| Formula | Symmetry | Theory | Remark | Formation energy from the elements [eV atom⁻¹] | experiment |
|---|---|---|---|---|---|
| Pt2GeSi | Pmc2_1 | r²SCAN | - | -0.57 | - |
| Sc3MgPd12 | P4/mmm | r²SCAN | - | -0.77 | - |
| Ba2AlGe3 | Pmm2 | r²SCAN | - | -0.55 | - |
| Na2AmIO6 | R-3 | r²SCAN | - | -1.64 | - |
| Ca2ZnO3 | Immm | r²SCAN | - | -2.54 | - |
| Mg3ZnTe4 | P-43m | PET-OMAD-S (machine-learned potential) | - | -0.71 | - |
| NaWBr6 | C2/c | r2SCAN+U+rVV10 | - | -0.79 | - |
| ScCo2RhC | P4/mmm | r²SCAN | - | -0.28 | - |
| LaZnSi | I-4m2 | r2SCAN+SOC | doubtful: it includes the strain energy of another functional's geometry | -0.69 | - |
| YMnGe | P4/nmm | r²SCAN | - | -0.72 | - |
| In2Ru | P4/mmm | r²SCAN | - | -0.16 | - |
| B2 barium sulfide | - | r²SCAN | - | -2.20 | BaS (NaCl type, Fm-3m): formation enthalpy = -443.5 kJ/mol (298 K) |
| Ca7HgNb16O32 | Cm | r2SCANh | - | -2.82 | - |
| Mn6Fe7 | I4/mmm | r²SCAN | - | 0.13 | - |
| Be7B2C3 | P6_3mc | r2SCANh | - | -0.11 | - |
| CoGeAs | P2_1/c | r²SCAN | - | -0.12 | - |
| IrPd2Ga2 | Cmmm | r²SCAN | - | -0.48 | - |
| cubic perovskite barium ruthenate | Pm-3m | r²SCAN | - | -2.01 | - |
| strontium pyroniobate (Sr2Nb2O7) | C2/m | r²SCAN | - | -3.18 | - |
| ScZrCo10 | Pmmm | r²SCAN | - | -0.09 | - |
| Cu5ZnIn2 | P4/mmm | r²SCAN | - | 0.01 | - |
| Ge5S2Se3 | I4/mmm | HSE | - | -0.13 | - |
| Ce2O2Te | P-3m1 | GGA-PBEsol | - | -2.77 | - |
| Ti4GeSi7 | I2_12_12_1 | r²SCAN | - | -0.50 | - |
| Y2GaTe | R-3m | WC | - | -1.01 | - |
| Ga4PAsSb2 | Pmm2 | AM05 | - | -0.20 | - |
| RhSbTeO6 | P2_1 | r2SCAN+rVV10 | - | -1.25 | - |
| In4Ga3P3As4 | R3m | HSE | - | -0.37 | - |
| Na2HgF6 | Fm-3m | r²SCAN | - | -1.72 | - |
| Ta3Sb4 | C2/m | r2SCAN+rVV10 | - | -0.16 | - |
| black orthorhombic cesium lead iodide | - | r2SCAN, corrected for spin-orbit coupling | - | -1.14 | formation enthalpy = -538.9 kJ/mol, or -1.117 eV/atom (solution calorimetry in DMSO) |
| hexagonal molybdenum phosphide | - | r²SCAN | - | -0.71 | - |